First-principles data

Ac2BiScS6 (P21/c)
functional: r2SCAN+rVV10
atomic volume: 25 Å³ per atom

ferrite (Fe)
functional: SCAN
magnetic moment: 2.6 μB/atom
experimental value: saturation moment per atom 2.218 μB

Zr2AlSi (No. 38)
functional: r2SCAN with the coupling to phonons
r2SCAN Sommerfeld coefficient: 5.55 mJ/(mol K²)

C14H8CuF4N4O4 (No. 2)
functional: r2SCAN+rVV10
⟨q_Bader⟩(Cu): 1.17 e
⟨q_Bader⟩(C): 0.71 e
⟨q_Bader⟩(O): -1.23 e
⟨q_Bader⟩(N): -1.33 e
⟨q_Bader⟩(H): 0.23 e
⟨q_Bader⟩(F): -0.68 e

NaInS2 (No. 122)
functional: GGA-PBEsol
remark: without LO-TO splitting
highest phonon wavenumber at q = 0 (without LO–TO splitting): 327 cm^-1
experimental value: NaInS2 (rhombohedral layered, R-3m): highest zone-centre phonon 293 cm⁻¹ (film, 300 K, Raman)

kesterite Cu2ZnSnSe4 (I-4)
functional: r²SCAN
mass density: 5.63 g/cm³
ΔE vs. competing phases: 6 meV per atom
atomisation energy per atom: 3.30 eV/atom
experimental value: density 5.67 g/cm³

Ga6Te4SeS (No. 8)
functional: r2SCAN+D3(BJ)
effective mass of electrons: 0.32 m_e

Li2Sn3Br8 (No. 12)
functional: r2SCAN+rVV10
atomic volume: 31 Å³ per atom